Ac2O3 (#164) by PBEsol -> volume 17.8 Å³/atom; vs expt.: volume = 18.16 Å³/atom (diffraction)
Zr3HfSe6Te2 (#156), (0001) biaxial strain, ε = +0.75% by rev-vdW-DF2 -> density of states within about 0.4 eV of the Fermi level 0.239 states/eV per atom